We ran DFT (r2SCAN) on Zn$_5$Mg$_7$Ba (Imm2, No. 44) (remark: metallic, and in good metals electrons carry most of the heat) and found that its bulk over shear modulus is 1.42, its longitudinal sound speed is 4.78 km/s, its transverse sound speed is 2.88 km/s, its mean sound speed is 3.19 km/s, its Debye temperature is 347 K and its minimum lattice thermal conductivity is 0.78 W/(m K).
When Ga$_2$Nb$_3$TiC$_2$ (P3m1, No. 156) is calculated with DFT (r2SCAN), the absorption of a small sphere in water (400 to 700 nm) is 11 μm²/μm³ and the absorption of a small sphere in water (700 to 1350 nm) is 5.2 μm²/μm³.
We ran r2SCAN + spin-orbit coupling on electrons in AgZnRhF6 (P-31c) (remark: The electrons are so heavy that they may hop rather than move in bands, which the calculation assumes) and found that its Seebeck coefficient at 300 K (doping 1e+18 per cm³) is -781 μV/K, its Seebeck coefficient at 300 K (doping 1e+19 per cm³) is -582 μV/K, its Seebeck coefficient at 300 K (doping 1e+20 per cm³) is -384 μV/K and its Seebeck coefficient at 300 K (doping 1e+21 per cm³) is -189 μV/K.
We ran a hybrid's calculation of manganese's light (HSE06 ΔSCF on r2SCAN+U's structure, scaled to measurement) on NiAs-type magnesium monosulfide and found that its energy of Mn²⁺'s emission is 1.78 eV.
When NiCdLi$_2$F$_6$ (R3, No. 146) is calculated with r2SCAN+U, the magnetisation is 0.21 T.
We ran DFT (r2SCAN) on PtHo (Pnma, No. 62) and found that its elastic constant (C44) is 48.9 GPa, its elastic constant (C55) is 35.6 GPa and its elastic constant (C66) is 49.7 GPa.
When Al$_3$CuPd$_4$ (P4/mmm, No. 123) is calculated with DFT (r2SCAN), the volume is 14 Å³/atom.
When InP (indium monophosphide) is calculated with PBE0, the elastic constant C33 is 102 GPa, the elastic constant C44 is 48.0 GPa and the elastic constant C66 is 48.0 GPa. As measured, it has a C44 of 46 GPa.
When CrFeTeO$_6$ (P4$_2$nm, No. 102) (at 600 K) is calculated with r2SCAN+U, the cubic forces at classical thermal displacements percent of harmonic is 19, the four phonon percent of heat carrying phonons scattering is 6 and the tunnelling percent of conductivity is 5.
We ran DFT (r2SCAN) on SnPdTm (P$\bar{6}$2m, No. 189) and found that its highest mode slope is 3.6 cm-1/GPa, its highest mode Gruneisen parameter is 2.04, its least Gruneisen parameter of modes from 50 cm-1 is 1.5 and its bulk modulus is 107 GPa.
When Ir$_2$RuSc$_3$Ge$_3$ (Amm2, No. 38) is calculated with DFT (r2SCAN), the colour CIELAB (L*) is 71, the colour CIELAB (a*) is 6, the colour CIELAB (b*) is -2 and the colour CIELAB (C*) is 7.
We ran DFT (r2SCAN) on Ni$_5$Co$_2$ (C2/c, No. 15) and found that its plasma frequency is 5.85 eV, its rms Fermi velocity is 3.55 ×10⁵ m/s, its resistivity times mean free path is 8.65 ×10⁻¹⁶ Ω m², its lowest plasma frequency is 5.58 eV, its highest plasma frequency is 6.05 eV and its resistivity times mean free path along best axis is 7.97 ×10⁻¹⁶ Ω m².